Calculated properties

Task: estimate the PBEsol result for SiC (P-4m2).
Answer: average volume per atom 10 Å³/atom
As measured, SiC (R3m) has a volume of 10.33 Å³/atom (diffraction).

Q: What does LDA give for Rh<sub>3</sub>MgIn<sub>2</sub> (#164)?
A: The average volume per atom is 15 Å³/atom.

Task: estimate the r2SCAN+D4 result for 1T-GeTe<sub>2</sub>.
Answer: average volume per atom 29 Å³/atom

Q: What does r2SCAN give for Y3Ni4Sn2Si2 (Immm)?
A: The average volume per atom is 18 Å³/atom.

Q: What does PBEsol give for KLi<sub>2</sub>VO<sub>4</sub> (#121)?
A: The average volume per atom is 12 Å³/atom.

Q: What does LDA give for ZrTiPbS<sub>2</sub> (#63)?
A: The average volume per atom is 20 Å³/atom.

Q: What does r2SCAN+rVV10 give for CsSCN (#62)?
A: The average volume per atom is 25 Å³/atom.
In experiments on it, the volume is 26.31 Å³/atom (diffraction).

Q: What does r2SCAN give for BaRh<sub>4</sub>As<sub>12</sub> (#204)?
A: The average volume per atom is 19 Å³/atom.

Q: What does r2SCAN give for Y6N5F (C2/m) (-2% biaxial strain in the (001) plane)?
A: The average volume per atom is 14 Å³/atom.

Task: estimate the MEAM (force field) result for Co3Pd5 (P4/mmm).
Answer: average volume per atom 13 Å³/atom

Task: estimate the PBEsol result for Sr<sub>2</sub>MgNbO<sub>6</sub> (#12) ((001) biaxial strain, ε = -3%).
Answer: average volume per atom 12 Å³/atom

Q: What does r2SCAN give for Sr2Ni3AuSb4 (P-4m2)?
A: The average volume per atom is 22 Å³/atom.

Q: What does r2SCAN give for La2SbN (P4/nmm)?
A: The average volume per atom is 27 Å³/atom.

Task: estimate the PET-MAD-S 1.6+D3(BJ) (machine-learned potential) result for Ga<sub>3</sub>B<sub>2</sub>P<sub>5</sub> (#44).
Answer: average volume per atom 16 Å³/atom

Q: What does r2SCAN+rVV10 give for La<sub>5</sub>Np<sub>2</sub>S<sub>12</sub> (#12)?
A: The average volume per atom is 27 Å³/atom.

Task: estimate the r2SCAN+rVV10 result for Rb<sub>2</sub>Au<sub>2</sub>ZrTe<sub>4</sub> (#21).
Answer: average volume per atom 33 Å³/atom